First-principles data

SrInAsO (P6_3mc), (10-10) face, half a layer of In2O2 termination above SrAs by r2SCAN => E_surf 0.63 J/m^2
Ge8SSe3Te4 (R-3m) by PBEsol => volume per atom 23.3 A^3/atom
Sr7PdGa16Te16Se16 (P2) by HSEsol => volume per atom 29.0 A^3/atom
AgInS2 (Pna2_1) by HSE06 => calculated smallest direct band-gap energy Eg,dir 1.61 eV [measured: band gap 1.98 eV (300 K, polarized electroreflectance)]